Calculated properties

crystal & symmetry & case & theory & remark & result & measured \\
\hline
TaPdAl & I4mm & - & WC & - & D(E) averaged from about 0.2 eV below to about 0.2 eV above EF 0.338 states/eV per atom; Fermi-surface average of vF 4.823 10⁵ m/s & - \\
In₃AgLa₂ & P3m1 & - & DFT-r2SCAN & - & D(E) averaged from about 0.2 eV below to about 0.2 eV above EF 0.163 states/eV per atom & - \\
GaCaN & P4/nmm & - & DFT-HSE06 & - & D(E) averaged from about 0.2 eV below to about 0.2 eV above EF 0.120 states/eV per atom & - \\
SrAuAs & P-6m2 & (11-20) surface, 6.7 Å film & WC & - & D(E) averaged from about 0.2 eV below to about 0.2 eV above EF 0.178 states/eV per atom & - \\
AlPbZnZr & Pmmm & - & DFT-PBEsol & - & D(E) averaged from about 0.2 eV below to about 0.2 eV above EF 0.458 states/eV per atom; Voigt–Reuss–Hill shear modulus 35.74 GPa; Young's modulus (Voigt–Reuss–Hill average) 94.63 GPa; Poisson's ratio from the Hill-averaged bulk and shear moduli 0.324; vL (polycrystal) 4.034 km/s; S-wave velocity of the polycrystalline material 2.060 km/s & - \\
Ni₂Fe₃Mo₅ & Cm & at 10 GPa & DFT-PBEsol & - & D(E) averaged from about 0.2 eV below to about 0.2 eV above EF 1.029 states/eV per atom; spin polarization near EF -6.02 %; largest local spin magnetic moment μ_spin 0.844 Bohr magnetons & - \\
BiPbCdSb & I2₁2₁2₁ & - & DFT (LDA) & - & D(E) averaged from about 0.2 eV below to about 0.2 eV above EF 0.171 states/eV per atom & - \\
Cu3Au-type Pt₃Cr & - & +1.5% biaxial strain in the (110) plane & DFT-r2SCAN & - & D(E) averaged from about 0.2 eV below to about 0.2 eV above EF 1.195 states/eV per atom; Fermi-surface average of vF 3.364 10⁵ m/s; spin polarization near EF 51.02 %; largest local spin magnetic moment μ_spin 2.955 Bohr magnetons & unstrained Pt3Cr (Pm-3m): ordered moment = 2.88 μB (for Cr, polarized neutron diffraction) \\
D022 Ni₃V & - & +1.6% uniaxial strain along [001], other dimensions held & DFT-HSE06 & - & D(E) averaged from about 0.2 eV below to about 0.2 eV above EF 0.367 states/eV per atom; Fermi-surface average of vF 4.483 10⁵ m/s; E_strain 2.928 meV per atom; σ (uniaxial, tension positive) 5.424 GPa & - \\
Mg3Cd & Pm-3m & - & DFT-HSE06 & - & D(E) averaged from about 0.2 eV below to about 0.2 eV above EF 0.379 states/eV per atom & - \\
CuAg₅ & - & (010)-oriented slab, about 8 Å thick ({11-20} on the underlying hexagonal axes), with Zn for the outermost Ag & DFT-HSE06 & - & D(E) averaged from about 0.2 eV below to about 0.2 eV above EF 0.292 states/eV per atom & - \\
Y2Ir4InGe3 & P-4m2 & - & DFT-PBEsol & - & D(E) averaged from about 0.2 eV below to about 0.2 eV above EF 0.566 states/eV per atom & - \\
Co₂LaSiAs & I4mm & - & DFT-HSE06 & doubtful: the cell isn't fully relaxed & D(E) averaged from about 0.2 eV below to about 0.2 eV above EF 0.417 states/eV per atom; spin polarization near EF -39.68 %; largest local spin magnetic moment μ_spin 1.636 Bohr magnetons & - \\
ordered In₀.₂₅Al₀.₇₅As & I4/mmm & - & DFT-r2SCAN & - & D(E) averaged from about 0.2 eV below to about 0.2 eV above EF 0.463 states/eV per atom & - \\
ZnCs₃F₆ & P-1 & - & DFT-HSE06 & doubtful: this method may have relaxed the cell to another structure than the given one & D(E) averaged from about 0.2 eV below to about 0.2 eV above EF 0.555 states/eV per atom & - \\
CrW₂TiN₂ & P4mm & - & optB88-vdW & - & D(E) averaged from about 0.2 eV below to about 0.2 eV above EF 0.339 states/eV per atom & - \\
PtNp & Cmcm & +2% biaxial strain in the (001) plane & optB88-vdW & - & D(E) averaged from about 0.2 eV below to about 0.2 eV above EF 3.485 states/eV per atom; Fermi-surface average of vF 1.128 10⁵ m/s; spin polarization near EF 82.02 %; largest local spin magnetic moment μ_spin 3.674 Bohr magnetons & - \\
IrCu3 & C2/m & +1% biaxial strain in the (001) plane & DFT-PBEsol & - & D(E) averaged from about 0.2 eV below to about 0.2 eV above EF 0.676 states/eV per atom; Fermi-surface average of vF 3.755 10⁵ m/s; E_strain 1.483 meV per atom; direction-averaged in-plane stress σip (positive for tension) 1.992 GPa & - \\
LaBa₂S₃ & P-3m1 & - & LDA (VWN) & - & D(E) averaged from about 0.2 eV below to about 0.2 eV above EF 0.356 states/eV per atom & - \\
PtRh₂Mg₆ & P-3m1 & +2% biaxial strain in the (0001) plane & WC+SOC & - & D(E) averaged from about 0.2 eV below to about 0.2 eV above EF 0.308 states/eV per atom & - \\
AgAu₂Cu₂ & C2/c & +1.5% biaxial strain in the (001) plane, other dimensions held & r2SCAN+SOC & - & D(E) averaged from about 0.2 eV below to about 0.2 eV above EF 0.276 states/eV per atom & - \\
Ga₃La₂Y & P4/mmm & - & DFT (LDA) & - & D(E) averaged from about 0.2 eV below to about 0.2 eV above EF 0.479 states/eV per atom & - \\
Ge3Se & Cmcm & - & HSEsol & - & D(E) averaged from about 0.2 eV below to about 0.2 eV above EF 0.348 states/eV per atom & - \\
PbTa₃ & Cmcm & - & HISS & - & D(E) averaged from about 0.2 eV below to about 0.2 eV above EF 0.413 states/eV per atom & - \\